{"formula": "Al2 O5 Si1", "sg": "C2/c", "xc": "DD-r²SCANH", "theoretical VBM–CBM gap [eV]": 9.4, "expt.": "Al2 O5 Si1 (Pnma): band gap = 9.1 eV (single crystal, XPS valence edge plus core-level electron energy loss onset)"}
{"formula": "Al2 In1 P3", "sg": "Cc", "case": "O_P, Wyckoff position 4a at (0.14, 0.09, 0.39), chemical potentials most favourable to the defect", "xc": "r²SCAN with HSE06 band edges", "remark": "further charges may be stable", "formation energy at the VBM for charge state +1 [eV]": 1.23, "formation energy at the VBM for charge state 0 [eV]": 2.63, "formation energy at the VBM for charge state -1 [eV]": 3.87, "formation energy at the VBM for charge state -2 [eV]": 6.68}